{"formula": "MgAu(110) (Pm-3m) with a Ta2N(0001) (P-31m) overlayer, lattice match 3", "xc": "r2SCAN+rVV10", "work of separation [J/m²]": 3.23, "shortest distance across [Å]": 2.67, "contact potential [eV]": 0.767}
{"formula": "monoclinic K2TlZn6Sc3O12", "sg": "C2/m", "xc": "DFT-r2SCAN", "volume [Å³ per atom]": 13}
{"formula": "tetragonal ScInS3", "sg": "I4_1/amd", "xc": "DFT-HSE06", "computed least direct gap [eV]": 2.43, "computed band gap with spin-orbit coupling [eV]": 2.40}
{"formula": "Tl2LaPuS4", "sg": "P2/m", "xc": "r2SCAN+rVV10", "volume [Å³ per atom]": 28}
{"formula": "monoclinic Ti2Ni4Ga3", "sg": "C2/m", "xc": "DFT-r2SCAN", "permittivity at 633 nm (ε1)": 11, "permittivity at 633 nm (ε2)": 20}
{"formula": "tetragonal Ir10Cu2Au18Be10Al5", "sg": "I4/m", "xc": "DFT-r2SCAN", "shear modulus [GPa]": 62, "Young's modulus [GPa]": 167}
{"formula": "tetragonal Nb9O21(PO4)", "sg": "I-4", "case": "Mn(Nb), 8g (0.11, 0.22, -0.01)", "xc": "r2SCAN with HSE06 band edges", "remark": "further charges may be stable; By its imaginary polar vibration the perfect crystal would distort at 0 K, and these numbers are for the undistorted form", "zero phonon line (hole capture at charge -2) [eV]": 2.64, "relaxation energy (hole capture at charge -2) [eV]": 1.08, "mean phonon energy (hole capture at charge -2) [meV]": 84, "lower bound on the Huang Rhys factor (hole capture at charge -2)": 12.8}
{"formula": "cubic NaTl2IrCl6", "sg": "Fm-3m", "xc": "r2SCAN+rVV10", "volume [Å³ per atom]": 25}
{"formula": "Pd(111) (Fm-3m)/MgF2(101) (P4_2/mnm) contact", "xc": "r2SCAN+rVV10 with HSE06 band edges", "remark": "this method failed a lab check: a barrier's change between two metals on one substrate", "electron barrier [eV]": 4.11, "hole barrier [eV]": 5.52}
{"formula": "monoclinic Ca8RhBi2", "sg": "C2/m", "xc": "DFT-r2SCAN", "nearest neighbours (Ca–Rh) [Å]": 2.92, "nearest neighbours (Ca–Bi) [Å]": 3.29}
{"formula": "hexagonal BaMg3Ag2", "sg": "P6/mmm", "xc": "DFT-r2SCAN", "resistivity times mean free path along worst axis [×10⁻¹⁶ Ω m²]": 27.1}
{"formula": "B-vanadium pentoxide", "case": "sheared by +1.5% between the [001] and [010] axes", "xc": "DFT-PBEsol", "remark": "without LO-TO splitting", "top optical phonon [cm⁻¹]": 945, "lab value": "unstrained V2O5 (layered V2O5 (PDF 41-1426), Pmmn): highest zone-centre phonon 996 cm⁻¹ (powder, operando Raman spectroscopy)"}
{"formula": "tetragonal AuAlTe2", "sg": "P4_2/m", "xc": "r2SCAN+rVV10", "gap slope with pressure [meV/GPa]": -281, "computed gap slope with log volume [eV]": 4.09, "computed least direct gap slope with log volume [eV]": 2.44, "hydrostatic bulk modulus [GPa]": 14.6}
{"formula": "orthorhombic Li3Co4Ni3Ga8", "sg": "Cmmm", "xc": "DFT-PBEsol", "computed band gap [eV]": 0.0}
{"formula": "orthorhombic ordered Sr0.5Ca0.5Ge", "sg": "Pmc2_1", "xc": "DFT-r2SCAN", "remark": "metallic, and in good metals electrons carry most of the heat", "bulk over shear modulus": 1.39, "longitudinal sound speed [km/s]": 4.63, "transverse sound speed [km/s]": 2.81, "mean sound speed [km/s]": 3.11, "Debye temperature [K]": 309, "minimum lattice thermal conductivity [W/(m K)]": 0.64}
{"formula": "trigonal Zr11Al7", "sg": "P-31m", "xc": "DFT-PBEsol", "shear modulus [GPa]": 55, "Young's modulus [GPa]": 142}
{"formula": "C15 Laves phase BaPd2", "sg": "Fd-3m", "xc": "DFT-r2SCAN", "phonon energy below which half of the resistivity at 77 K lies [meV]": 8.5}
{"formula": "monoclinic Ba2VO4", "sg": "P2_1/c", "xc": "r2SCAN+U", "shear modulus [GPa]": 32.9, "Young's modulus [GPa]": 85.1, "Poisson ratio": 0.29, "density [g/cm³]": 5.33, "hydrostatic bulk modulus [GPa]": 67.4, "universal anisotropy index": 0.35}
{"formula": "CsAuI4O12", "sg": "P-1", "xc": "r2SCAN shifted to the HSE06 gap", "refractive index at 589 nm (at 34° from a)": 1.94, "refractive index at 589 nm (at 33° from b)": 2.19, "refractive index at 589 nm (at 43° from c)": 2.21}
{"formula": "orthorhombic NbV2C", "sg": "Cmcm", "case": "(010) slab, 4.4 Å thick", "xc": "r2SCAN+D3(BJ)-ATM", "surface energy [J/m²]": 3.3}
{"formula": "monoclinic FrHgSn", "sg": "Cm", "xc": "DFT-r2SCAN", "computed band gap [eV]": 0.0}
{"formula": "tetragonal Ba2SrHf2O7", "sg": "I4/mmm", "xc": "DFT-HSE06", "computed band gap [eV]": 5.2}
{"formula": "monoclinic Li2Pb2O3", "sg": "P2_1/c", "xc": "r2SCAN+rVV10", "electron mass within layers [m_e]": 0.60, "electron density of states mass [m_e]": 1.3, "effective density of conduction states at 300 K [per cm³]": 3.5e+19, "distance to the next conduction band [eV]": 0.00, "hole mass [m_e]": 2.1, "hole mass within layers [m_e]": 4.0}
{"formula": "tetragonal La3Si6N11", "sg": "P4bm", "xc": "DFT-r2SCAN", "remark": "signs depend on the cell's orientation", "second-harmonic coefficient (d31) [pm/V]": 3.91, "second-harmonic coefficient (d33) [pm/V]": -1.63}
{"formula": "Cu3VSe3Te", "sg": "R3m", "xc": "DFT-PBEsol", "remark": "doubtful", "mean electronic relative permittivity": 9.766, "long-wavelength refractive index (mean over directions)": 3.125}
{"formula": "tetragonal EuCu4P3", "sg": "P4/mmm", "xc": "DFT-r2SCAN", "absorption of a small sphere in water (400 to 700 nm) [μm²/μm³]": 10, "absorption of a small sphere in water (700 to 1350 nm) [μm²/μm³]": 11}
{"formula": "La2MoO6", "sg": "P-6", "case": "no spin", "xc": "DFT-r2SCAN", "density [g/cm³]": 5.82, "cohesive energy [eV/atom]": 6.35}
{"formula": "Mg3ZnS4", "sg": "P4/mmm", "xc": "DFT-PBEsol", "remark": "without LO-TO splitting", "top optical phonon [cm⁻¹]": 319}
{"formula": "monoclinic Rb2NaCrI6", "sg": "C2/m", "xc": "r2SCAN+U+rVV10 shifted to the HSE06 gap", "computed onset above band gap [eV]": 0.12, "onset of direct absorption at 10 per μm [eV]": 2.39, "direct absorption at 589 nm [per μm]": 0.00, "efficiency of an ideal solar cell 0.5 μm thick by direct absorption [%]": 17.9}
{"formula": "rhombohedral TaNiSi", "sg": "R-3m", "case": "(10-11) slab, 9.9 Å thick", "xc": "HSEsol", "computed band gap [eV]": 0.0}
{"formula": "cubic LuSc3N4", "sg": "P-43m", "xc": "DFT-r2SCAN", "lowest optical phonon at the zone centre (negative if imaginary) [cm⁻¹]": 179.8, "mean lattice thermal conductivity at 300 K [W/(m K)]": 37.58, "mean lattice thermal conductivity at 300 K with a single isotope of each element [W/(m K)]": 37.60}
{"formula": "rhombohedral RbNa2Cu3P2", "sg": "R-3m", "xc": "DFT-r2SCAN", "shear modulus [GPa]": 22, "Young's modulus [GPa]": 55}